Simulation summary

Experiment gives Sr2CuF6 (Cmce) a = 16.446, b = 5.708, c = 5.708 Å (diffraction, on the paper's own axes). Experiment gives unstrained Sr2CuF6 (P-4b2) a density of 4.36 g/cm³ (X-ray density, X-ray powder diffraction). According to r2SCAN, Sr2CuF6 in Cmce, No. 64 (-0.5% uniaxial strain parallel to [100]) has an a-axis lattice constant of 16.35 Å, a b-axis length of 5.732 Å, a lattice constant c of 5.728 Å, a calculated density of 4.365 g cm⁻³, a nearest-neighbor distance averaged over all atoms of 2.147 Å and a minimum first-shell coordination distance d_min of Cu of 1.892 Å.